We ran DFT-r2SCAN on FeSi (space group Pm-3m, cubic) (+2% biaxial strain in (111), no Poisson relaxation) (remark: without LO-TO splitting) and found that its highest zone-center phonon frequency is 336 cm-1. Experiment gives unstrained FeSi (cubic, P213) a highest zone-centre phonon of 466 cm⁻¹ (single crystal, 20 K, infrared reflectivity with Kramers-Kronig analysis).

When Sr2Au3In4Sn (space group P-4m2, tetragonal) is calculated with DFT-r2SCAN, the unscreened plasma energy of free electrons is 4.90 eV, the least unscreened plasma energy over polarisations is 3.91 eV, the lowest plasmon is 11.12 eV, the plasmonic quality −ε1/ε2 at 633 nm is 0.58, the sunlight absorbed by an opaque piece is 35 % and the daylight through a 10 nm film is 31 %.

We ran DFT-r2SCAN on Mg2Co3As (space group R-3m, rhombohedral) and found that its elastic constant (C11) is 220 GPa, its elastic constant (C12) is 67.0 GPa, its elastic constant (C13) is 62.8 GPa, its elastic constant (C33) is 249 GPa, its elastic constant (C44) is 69.3 GPa and its elastic constant (C14) is 17.9 GPa.

We ran r2SCAN with HSE06 band edges on a sulfur substitutional on oxygen in hexagonal Y2O3 (space group P-3m1, trigonal) (1a site at x = 0, y = 0, z = 0, growth conditions giving the lowest defect formation energy) (remark: further charges may be stable) and found that its formation energy with Fermi level at valence band top (charge 0) is 1.29 eV.

We ran r2SCAN+rVV10 on GeP2 (space group Pbam, orthorhombic) (600 K) and found that its frequency below which heat is carried (50%) is 81 cm-1 and its frequency below which heat is carried (90%) is 168 cm-1.

We ran DFT-PBEsol on ordered Sn0.5GeSi1.5N4 (space group R-3m, rhombohedral) and found that its elastic constant C13 is 90.90 GPa, its elastic constant C33 is 551.6 GPa, its elastic constant C44 is 167.4 GPa, its Poisson's ratio (Hill average) is 0.203, its Vickers hardness (empirical estimate) is 27.62 GPa and its longitudinal speed of sound in a polycrystal is 9.297 km/s.

When a (001) slab of Ti4NbC4 (space group I4/m, tetragonal) (Ti4NbC4 termination above Ti4NbC4) is calculated with DFT-r2SCAN, the work function is 3.92 eV.

When C7H6CuMo2N4O7 (space group P-1) is calculated with r2SCAN+rVV10, the electron mass (at 23° from [1−1−1]) is 20 m_e, the electron mass (at 17° from [110]) is 27 m_e and the electron mass (at 7° from [101]) is 47 m_e.

We ran r2SCAN+U on CaMg6VO8 (space group P4/mmm, tetragonal) and found that its mean phonon frequency (Ca) is 327 cm-1, its mean phonon frequency (Mg) is 318 cm-1, its mean phonon frequency (V) is 268 cm-1 and its mean phonon frequency (O) is 421 cm-1.

When Tl-2212 (Tl2Ba2CaCu2O8) is calculated with DFT-r2SCAN, the nearest neighbours (Cu–O) is 1.92 Å, the nearest neighbours (Tl–O) is 2.00 Å, the nearest neighbours (Ca–O) is 2.47 Å and the nearest neighbours (Ba–O) is 2.73 Å.

When ErSb/4H-SiC(000-1) is calculated with r2SCAN with HSE06 band edges (remark: this method failed its lab check; 4f levels left out), the electron barrier is 2.05 eV and the hole barrier is 1.08 eV.

When ZrS2 (space group P6_3mc, hexagonal) is calculated with rVV10 (remark: doubtful), the mean lattice thermal conductivity at 300 K is 8.286 W/(m K), the lattice thermal conductivity along the c axis at 300 K is 2.463 W/(m K) and the mean lattice thermal conductivity at 300 K with a single isotope of each element is 8.406 W/(m K). Experimentally, ZrS2 (P-3m1) has a thermal conductivity of 2.22 W/(m K).

When antisite gallium on the zinc sublattice in stannite-type CuZn2GaS4 (in the growth environment that most promotes this defect) is calculated with r2SCAN with HSE06 band edges (remark: further charges may be stable), the formation energy with Fermi level in mid gap is 0.30 eV.

When a (100) slab of rutile RuO2 is calculated with DFT-r2SCAN, the work function is 5.95 eV. Experiment gives RuO2 (P42/mnm) a work function of 5 eV.

When La2CoCu (space group P2_1/m, monoclinic) is calculated with DFT-r2SCAN, the mean Bader basin volume (La) is 25.1 Å³, the mean Bader basin volume (Co) is 22.7 Å³ and the mean Bader basin volume (Cu) is 21.9 Å³.

We ran r2SCAN with HSE06 band edges on a phosphorus interstitial in chalcopyrite MgSiP2 (space group I-42d, tetragonal) and found that its transition level above valence band (+3/+1) is 0.14 eV, its transition level below conduction band (+3/+1) is 1.86 eV, its transition level above valence band (+1/0) is 1.01 eV, its transition level below conduction band (+1/0) is 0.99 eV, its transition level above valence band (0/-1) is 1.31 eV and its transition level below conduction band (0/-1) is 0.69 eV.

We ran DFT-r2SCAN on ZnBe3Te4 (space group P-43m, cubic) (remark: signs depend on the cell's orientation) and found that its second-harmonic coefficient (d14) is 15.8 pm/V.

When CoGaGe (space group Pnma, orthorhombic) is calculated with DFT-r2SCAN, the unscreened plasma energy of free electrons is 3.54 eV, the least unscreened plasma energy over polarisations is 2.96 eV, the sunlight absorbed by an opaque piece is 48 %, the daylight through a 10 nm film is 29 % and the mean interband ε2 from 800 to 2500 nm is 28.

When La2Ni2Cu3 (space group C2/m, monoclinic) is calculated with DFT-r2SCAN, the formation energy is -0.19 eV/atom.

When KCdP (space group P4/nmm, tetragonal) is calculated with PET-OMat-S+D3(BJ) (machine-learned potential), the lowest optical phonon at the zone centre (negative if imaginary) is 91.12 cm⁻¹, the mean lattice thermal conductivity at 300 K is 2.671 W/(m K), the lattice thermal conductivity across the c axis at 300 K is 3.191 W/(m K), the lattice thermal conductivity along the c axis at 300 K is 1.630 W/(m K) and the mean lattice thermal conductivity at 300 K with a single isotope of each element is 2.698 W/(m K).

We ran AM05 on ordered In0.75Al0.25P0.75Sb0.25 (space group R3m, rhombohedral) and found that its volume is 26.6 Å³/atom.

We ran DFT-HSE06 on the silicon vacancy in SrSiN2 (space group P2_1/c, monoclinic) and found that its transition level above valence band (+2/+1) is 1.44 eV, its transition level below conduction band (+2/+1) is 2.63 eV, its transition level above valence band (-3/-4) is 2.05 eV and its transition level below conduction band (-3/-4) is 2.02 eV.

We ran r2SCAN+rVV10 with HSE06 band edges on a zinc substitutional on indium in In2Te3 (space group I4_1md, tetragonal) (remark: further charges may be stable) and found that its zero phonon line (electron capture at charge 0) is 1.51 eV, its relaxation energy (electron capture at charge 0) is 0.43 eV, its mean phonon energy (electron capture at charge 0) is 13 meV, its lower bound on the Huang Rhys factor (electron capture at charge 0) is 32.8, its classical barrier to nonradiative capture (electron capture at charge 0) is 0.69 eV and its emission peak if radiative (electron capture at charge 0) is 1.08 eV.

When the neutral francium vacancy in Fr2CuF5 (space group P4/mmm, tetragonal) (32 atoms per supercell, pure elements as reference) is calculated with r2SCAN+D4 (remark: doubtful: it includes the strain energy of another functional's geometry), the formation energy is 6.34 eV.